Computed values

formula & space group & system & theory & S(298.15 K) [J/(mol K)] & expt. \\
\hline
delafossite CuAlO$_2$ & No. 166 & under 2 GPa pressure & PET-OMAD-S (machine-learned potential) & 66.36 & CuAlO2 (R-3m) at ambient pressure: standard entropy 67 J/(mol K) (298 K) \\
yttrium telluride (YTe) & No. 187 & - & PET-OMAD-S (machine-learned potential) & 79.66 & - \\
layered LiCoO2 & R-3m & at 5 GPa & PBEsol & 49.80 & LiCoO2 (R-3m) at ambient pressure: standard entropy 52.44 J/(mol K) (298.15 K, adiabatic calorimetry) \\
sodium yttrium oxide (NaYO$_2$) & No. 166 & - & PBEsol & 88.68 & - \\
Sr2NCl & R-3m & - & LDA & 125.64 & - \\
WZ AlAs & - & - & PET-OMAD-S (machine-learned potential) & 56.92 & AlAs (cubic, F-43m): standard entropy 60.2 J/(mol K) (298 K) \\
ilmenite-type MgSiO$_3$ & - & - & PBEsol & 54.70 & standard entropy 54.013 J/(mol K) (akimotoite, 298 K) \\
intermetallic LiMg & No. 187 & - & PBEsol & 57.26 & - \\
scandium aluminum nitride (ScAlN$_2$) & No. 160 & - & PET-OMAD-S (machine-learned potential) & 54.16 & - \\
intermetallic IrHg$_2$ & No. 123 & - & PET-OMAD-S (machine-learned potential) & 138.00 & - \\
titanium tantalum carbide (TiTaC$_2$) & No. 123 & - & PBEsol & 64.48 & - \\
intermetallic CuAl$_3$ & No. 139 & - & PET-OMAD-S (machine-learned potential) & 129.12 & - \\
cadmium zinc oxide (CdZnO$_2$) & No. 156 & - & PBEsol & 106.72 & - \\